According to r2SCAN+U+rVV10, Rb3Cr2Br9 in P63/mmc has a formation energy of -1.47 eV/atom.

According to PET-MAD-S 1.6 (machine-learned potential), KICl2 in C2/c has a formation energy of -1.32 eV/atom.

When Zr2Ni (I4/mcm) is measured, the formation enthalpy is -93.5 kJ/mol, or -0.323 eV per atom (by direct synthesis calorimetry). According to optB88-vdW, C16 Zr2Ni in I4/mcm has a formation energy of -0.36 eV/atom.

At the r2SCAN level, CdGaAlSnP4 in I-4 shows a formation energy of -0.39 eV/atom.

Experimentally, PdS2 (Pbca) has a formation enthalpy of -19.4 kcal/mol (298 K). According to r2SCAN, pyrite-type PdS2 in Pa-3 has a formation energy of -0.27 eV/atom.

At the MACE-MPA-0 (machine-learned potential) level, Cu6InSn in P-6m2 shows a formation energy of 0.01 eV/atom.

Experiment gives MgFe2O4 (Fd-3m) a formation enthalpy of -341.4 kcal/mol (298 K). At the HSE06 level, MgFe2O4 in Imma shows a formation energy of -2.08 eV/atom.

When Bi2TeSe2 (R-3m) is measured, the formation enthalpy is -128 kJ/mol. According to PET-OMat-S+D3(BJ) (machine-learned potential), Bi2TeSe2 in C2/m has a formation energy of -0.35 eV/atom.

According to PBEsol, CaNiGeSi2 in I4mm has a formation energy of -0.54 eV/atom.

At the PET-MAD-S 1.6+D3(BJ) (machine-learned potential) level, Na3Sc2AlSb3H3 in R3 shows a formation energy of -0.47 eV/atom.

At the r2SCAN level, LiBaPuS3 in Cmcm shows a formation energy of -2.12 eV/atom.

At the r2SCAN level, Hg8MgCdSe8Te2 in C2 shows a formation energy of -0.37 eV/atom.